Computed values

BH3Se (space group Pmc2_1) by r2SCAN+rVV10 => volume 12.0 Å³/atom
Ag8Au3Cu (space group C2/m) by SOGGA => volume 16.0 Å³/atom
InPd5Zr4 (space group P4/mmm), +2% uniaxial strain along [110] by r2SCAN+D3(BJ) => volume 18.2 Å³/atom
SnCaGeO5 (space group C2/c) by r²SCAN => volume 12.9 Å³/atom
Ga5PAs4 (space group R-3m) by r²SCAN => volume 18.5 Å³/atom
Rb2Sn2AsBi (space group P3m1) by vdW-DF => volume 40.6 Å³/atom
CuVGe2 (space group P4/nmm) by r²SCAN => volume 13.9 Å³/atom
MgAgAs-type NiLuSb, at 12 GPa by PET-OMAD-S (machine-learned potential) => volume 18.0 Å³/atom; vs observed: NiLuSb (F-43m) at ambient pressure: volume 20.04 Å³/atom (diffraction)
Be2Si2P3As (space group C2) by N12 => volume 16.5 Å³/atom
As2O5 (space group Pnma) by r²SCAN => volume 11.5 Å³/atom; vs observed: As2O5 (P212121): volume 12.07 Å³/atom (diffraction)
RuSi2 (space group P4/mmm) by HSE06 => volume 14.1 Å³/atom
Hg2MgS3 (space group Imm2) by r2SCAN+rVV10 => volume 24.5 Å³/atom
CaMgAl (space group Imma) by AM05 => volume 24.0 Å³/atom
MgCo5(P2O7)4 (space group P1) by r2SCAN+U => volume 11.7 Å³/atom
Mg6Ga2N (space group P4/mmm) by r²SCAN => volume 17.4 Å³/atom
Rb2LaCeS4 (space group P2/m) by r2SCAN+rVV10 => volume 30.0 Å³/atom